Ir2AlFe3O9 [P6_3/mcm]
functional: r2SCAN
calculated electronic band gap: 0.06 eV

cubic Laves phase Rh2Ho
functional: PBE0
V/N: 17.2 Å³/atom
experimental value: volume = 17.06 Å³/atom (diffraction)

scandium oxychloride [Pmmn]
functional: r2SCAN+rVV10 shifted to the HSE06 gap
direct absorption onset at α = 1 μm⁻¹: 6.08 eV
calculated offset of the absorption onset above the band gap: 0.08 eV
direct absorption onset at α = 10 μm⁻¹: 6.38 eV
coefficient of direct absorption for 589 nm light: 0.00 per μm
theoretical maximum power conversion efficiency of a 0.5 μm thick solar cell from direct absorption: 0.0 %

Cu8NiCa3 [R-3m]
functional: r2SCAN
real part of the relative permittivity at 633 nm: -8.7
imaginary part of the dielectric constant at a wavelength of 633 nm: 11

monoclinic lanthanum cobalt manganite
functional: r2SCAN+U and PBEsol+U
maximum polar-mode LO frequency ωLO: 636 cm⁻¹

YSe2O6 [P2_1/c]
functional: r2SCAN
mean on-site interatomic force constant (IFC) for Y: 184 N/m
mean on-site interatomic force constant (IFC) for Se: 549 N/m
mean on-site interatomic force constant (IFC) for O: 221 N/m

Li2BrCl [P3m1]
functional: r2SCAN
E_f: -1.90 eV/atom

Pd5Ni [P4/mmm], (101) surface, 7.9 Å film
functional: PBEsol+DMFT
largest persistent d-electron local moment in the paramagnet: 0.882 μ_B
maximum equal-time d-shell moment: 1.065 μ_B

PoSe2 [P-3m1]
functional: HSE06+D3
calculated lowest direct bandgap: 0.60 eV
bandgap calculated with spin–orbit coupling (SOC): 0.15 eV
theoretical density: 7.47 g/cm^3
E_compound − E_competing phases: -64 meV per atom

SnSr2GeSe4 [P2/m]
functional: r2SCAN+rVV10
energy separation between the two highest valence bands: 0.72 eV

ZnPd2La [Pnma]
functional: r2SCAN
400–700 nm absorption cross section per volume of a sphere in water in the small-particle limit: 16 μm²/μm³
700–1350 nm absorption cross section per volume of a sphere in water in the small-particle limit: 6.4 μm²/μm³

Cu6AgPt [P4/mmm]
functional: EAM (force field)
lowest q = 0 optical phonon frequency ν_opt (minus sign if imaginary): 78.60 cm⁻¹

Hf3BN2 [Immm], (105) slab
functional: r2SCAN
surface formation energy: 1.95 J m⁻²

Ru3Ba4O10 [Cmce]
functional: vdW-DF2
V/N: 16.0 Å³/atom

TiInMgS4 [Imma]
functional: r2SCAN
magnitude of the In quadrupole coupling constant: 76.8 MHz
highest In NQR frequency: 12.6 MHz
EFG Vzz (Ti): -6.57 ×10²¹ V/m²
ηQ(Ti): 0.78
magnitude of the Ti quadrupole coupling constant: 39.3 MHz
highest Ti NQR frequency: 7.87 MHz

SrIrPdSn2 [P4/nmm]
functional: r2SCAN
D(EF): 0.51 per eV per atom

Sc2CuC2 [C2/m]
functional: r2SCAN
unit-cell edge length a: 10.33 Å
unit-cell edge length b: 4.679 Å
length of lattice vector c: 6.572 Å
theoretical density: 4.278 g/cm^3
mean distance to the closest neighbouring atom: 2.036 Å
∠(a, c) of the conventional cell: 119.8 °

Sn2La6AsSe3 [C2/m], 119Sn Mössbauer spectrum
functional: r2SCAN+rVV10
δIS (Sn, rel. to CaSnO3 or SnO2): 2.01 mm/s
Sn quadrupole splitting: 0.05 mm/s

CuEuP [P6_3/mmc], (10-11) slab, outermost layer a half-occupied layer of Eu, subsurface Cu
functional: r2SCAN
vacuum work function: 2.38 eV

Tl2Zn4NbTa [P4/mmm], superlattice with a 1 + 1 repeat
functional: revTPSS
remark: doubtful: it includes the strain energy of another functional's geometry
E_f: 0.12 eV/atom

non-crystalline As27Se73
functional: r2SCAN+rVV10
remark: a learned potential made the glass
vibrational specific heat (harmonic, T = 500 K): 0.315 J/(g K)
vibrational specific heat (harmonic, T = 600 K): 0.316 J/(g K)

BiCs3O3 [P2_13]
functional: r2SCAN+rVV10 and r2SCAN
Frohlich coupling strength for holes: 9.41
effective longitudinal optical phonon frequency: 28 meV

Zn4CuPt3 [I4/mmm]
functional: r2SCAN
Cu–Zn nearest-neighbor distance: 2.64 Å
Pt–Zn nearest-neighbor distance: 2.64 Å

W3Al8 [C2/m], (112) surface
functional: r2SCAN
surface formation energy: 1.88 J m⁻²

KMnTiS3 [P-1]
functional: r2SCAN
effective density of states for holes at room temperature: 4.2e+20 cm^-3
spacing between the uppermost valence band and the next one of like spin: 0.09 eV
depth of the opposite-spin valence-band top below the VBM: 0.06 eV

Cu5Pd4Ge [P-1]
functional: r2SCAN
color coordinate L*: 83
CIELAB a*: 0.00
b* coordinate in CIELAB colour space: 6
CIELAB chroma C*: 6

Sr2Pd2Ag3 [C2/m]
functional: r2SCAN
(ρλ)_max (worst transport axis): 24.2 ×10⁻¹⁶ Ω m²

TiIr3 (100) (Pm-3m) deposited on HfO2 (001) (P4_2/nmc)
functional: r2SCAN+rVV10 with HSE06 band edges
remark: this method failed a lab check: a barrier's change between two metals on one substrate
n-type Schottky barrier height: 1.51 eV
p-type Schottky barrier height: 4.80 eV

I4mm Pb2ZrTiO6(110) [perovskite (100)] on F-43m CdS(100)
functional: r2SCAN+rVV10
work of separation W_sep: 1.05 J m⁻²
shortest nearest-neighbour distance across the interface: 2.18 Å
dipole-induced potential shift at the interface: -0.28 eV

Zn3Hg2MgS6 [Cm]
functional: r2SCAN
calculated electronic band gap: 1.51 eV

Cs3Pa2O5F2 [I4/mmm]
functional: r2SCAN
magnitude of the Pa spin magnetic moment with spin-orbit coupling: 0.35 μ_B

GaCa3As3 [Pnma]
functional: r2SCAN
V/N: 24.5 Å³/atom